C7H4Br2O (P21/m, No. 11), biaxially strained by +1.5% in the (010) plane; HSE06+D3; calculated band gap 2.88 eV
Mn2PtSe6 (C2/m, No. 12); r²SCAN+rVV10; calculated band gap 0.19 eV
Fe4Rh5Zn (P4/mmm); LAK; calculated band gap 0.00 eV
AgH3NBr (P21/m, No. 11); HISS; calculated band gap 4.40 eV
CaIn2Te4 (Cccm); HSE06; calculated band gap 1.48 eV
Mg3Sc3Au2 (P-62m, No. 189), same cell size and shape as Mg3Sc3Rh2; r²SCAN+rVV10; calculated band gap 0.00 eV
MgCd7O8 (Fm-3m); HSE06; calculated band gap 1.09 eV
SrCaIrPtSn4 (Amm2, No. 38), biaxially strained by +0.5% in the (001) plane; HISS; calculated band gap 0.00 eV
NaNO3 (R32); HSE06; calculated band gap 4.98 eV
Fr3NbF8 (I-42m, No. 121); HSE06; calculated band gap 6.11 eV
In2Zr3OF12 (R-3m, No. 166); HSE06; calculated band gap 4.28 eV
beta-tellurium trioxide, biaxially strained by +2.4% in the (0001) plane; MN12-SX; calculated band gap 3.08 eV [experiment: unstrained TeO3 (VF3-type rhombohedral (phase I, beta-TeO3), R-3c): band gap = 3.25 eV (powder)]